Calculations on Heusler Ru₂TiSn in Fm-3m with r2SCAN + spin-orbit coupling yield a spin-orbit split-off energy of 0.003 eV, a spin-splitting energy ΔE (VB) of 0.00 meV, a valence-band spin-splitting strength α_v of 0.00 eV Å, a conduction-band spin splitting Δ_c of 0.00 meV and a spin-splitting strength α in the conduction band of 0.00 eV Å. With HSE, we obtain for RbOsF₆ in R-3m a ΔH_f of -2.3 eV/atom. With r2SCAN with HSE06 band edges, we obtain for a native oxygen interstitial in SrCa₅O₆ in C2/m a ZPL position for hole capture by a center of charge -2 of 3.09 eV, a relaxation energy for hole capture in charge state -2 of 1.30 eV, an average phonon energy for hole capture in charge state -2 of 47 meV, a lower bound on the Huang–Rhys factor S for hole capture in charge state -2 of 27.8, a classical hole capture barrier (q = -2) of 0.62 eV and a luminescence band maximum for radiative capture of a hole by the defect with charge -2 of 1.79 eV. Calculations on VAu₅BeSb₃ in Cm with r2SCAN+rVV10 yield a maximum atomic magnetic moment μ_max of 2.19 Bohr magnetons, an unsigned degree of spin polarisation at E_F of 1 % and a ferromagnetic stabilization energy relative to the lowest competing magnetic order of -166 meV per magnetic atom. With HSE, we obtain for SrNiP₆ in C2/m a calculated band gap of 0.5 eV. With r²SCAN, we obtain for V2AuC in R-3m a CIELAB lightness of 82, a CIELAB red-green coordinate a* of -2, a b* of 9 and a CIELAB chroma C* of 9. Calculations on Sc₉In₃O₂ in P-3m1 with r²SCAN yield a modulus of elasticity in shear of 55.6 GPa, a Young's modulus of 138 GPa, a Poisson's ratio (μ) of 0.24, a D_calc of 4.84 g/cm3, an incompressibility K of 88.4 GPa and a Ranganathan–Ostoja-Starzewski anisotropy index of 0.35. Calculations on Zr3NbC4 in Pm-3m with r²SCAN yield a driving force (−ΔE) for reaction with solid copper of 0.00 eV per Cu atom and a first-step mass gain due to Cu uptake of 0.0 %. Calculations on K₅Ba₃O₃ in P4/nmm with r²SCAN (remark: the magnetic order is undecided) yield a maximum atomic magnetic moment μ_max of 0.02 Bohr magnetons, a magnetic polarization J of 0.01 T and an unsigned degree of spin polarisation at E_F of 2 %. Calculations on angelellite (Fe₄O₃(AsO₄)₂) in P-1 with r2SCAN+U yield a K_0 of 131 GPa. Calculations on an oxygen vacancy in schafarzikite-type ZnSb₂O₄ (site 8h at 0.14 0.4 0) with DD-RSH-CAM (remark: further charges may be stable) yield a (0/+2) defect level above the top of the valence band of 2.73 eV and a (0/+2) defect level below the bottom of the conduction band of 1.63 eV. Calculations on the Sc₃In/Si (001) metal-semiconductor junction with r²SCAN yield an interfacial energy of -0.72 J m-2. In experiments on C2H2Cl2N2PbS2 (P212121), the volume is 17.56 Å³/atom (293 K, diffraction). Calculations on C₂H₂Cl₂N₂PbS₂ in P2₁2₁2₁ with r2SCAN+rVV10 yield an average volume per atom of 17 Å³/atom. Calculations on Cs₂Hf₂O₅ in C2/m with r²SCAN yield an electron effective mass along [010] of 0.43 m_e, an electron mass 26° off the [101] direction of 0.44 m_e and an electron effective mass along [10−1] of 0.49 m_e. With DFT-LDA, we obtain for Ag₃VS₂Se₂ in Cmm2 a directionally averaged hole effective mass (harmonic mean) of 0.671 m_e. With r²SCAN, we obtain for LaTaN₃ in Cm a largest thickness-shear coupling k² of 23.4 %, a largest effective e_31 of a substrate-clamped film of 2.73 C m⁻² and an energy harvesting figure of merit in the optimum orientation of 21.2 GPa.